crystal; space group; system; theory; remark; result; experimental value
RuIrTeO6; P21, no. 4; -; r2SCAN+rVV10; -; "theoretical density 8.17 g/cm3; energy above the convex hull of competing phases 42 meV/atom; DOS at the Fermi level 0.19 per eV per atom"; -
Zr2TiPt4Sb4; I-42m, no. 121; -; DFT (r2SCAN); -; "largest electro-optic tensor element rij 1.31 pm/V; max. electro-optic FOM (n³r) 88.8 pm/V; largest electro-optic n³r normalised to the permittivity along the field 4.51 pm/V"; -
α-V2O5; -; -; DFT (r2SCAN); without LO-TO splitting; ω_max(Γ) 1055 1/cm; highest zone-centre phonon = 992 cm⁻¹ (Raman spectroscopy)
orthorhombic ZnGeN2; -; C_N, 4a site at (0.1, 0.14, 0.39); r2SCAN with HSE06 band edges; -; full width at half maximum of the emission band at 300 K for electron capture at charge 0 0.45 eV; -
ZnGa2O4 (111) grown on PtS (110); -; -; r2SCAN+rVV10; -; "W_sep 1.78 J/m^2; shortest interatomic distance across the interface 2.06 Å; dipole potential step across the interface -1.48 eV"; -
Ra2MnPaO6; I4/mmm, no. 139; -; r2SCAN+U shifted to the HSE06 gap; -; "threshold energy for direct absorption of 1 per micrometer 3.35 eV; calculated absorption edge offset above Eg 0.27 eV; threshold energy for direct absorption of 10 per micrometer 4.21 eV; direct absorption coefficient at 589 nm 0.00 per μm; η_max of an ideal 0.5 μm thick solar cell (direct transitions only) 1.5 %"; -
KCd2MnBr8; P-1; -; r2SCAN+U+rVV10; -; total magnetic moment per atom 0.33 μB/atom; -
BaB6; Pm-3m; -; vdW-DF3-opt2; -; bulk elastic modulus 151 GPa; -
LaPtCd; Cmcm; -; DFT (r2SCAN); -; formation enthalpy -0.92 eV per atom; -
P-3m1 CaMg2Bi2(0001) on Pm-3m BaSnO3(110); -; -; r2SCAN+rVV10; -; "W_sep 1.31 J/m^2; shortest interatomic distance across the interface 1.90 Å"; -
Cu2Cd0.5Zn0.5GeSe4; I-42m, no. 121; disordered solid solution; DFT (r2SCAN); -; "alloy formation energy relative to the end members 1.6 meV/atom; interaction parameter of mixing Ω_mix 0.051 eV per shared site; theoretical density 5.60 g/cm3; departure of the cell volume from Vegard's law (positive if larger) 0.0 %"; -
ScPd2Si; Cmcm; -; DFT (r2SCAN); -; "orbital-resolved DOS at EF for Sc 3d (eV⁻¹ per Sc atom) 0.56; orbital-resolved DOS at EF for Pd 4d (eV⁻¹ per Pd atom) 0.18; orbital-resolved DOS at EF for Si 3p (eV⁻¹ per Si atom) 0.40"; -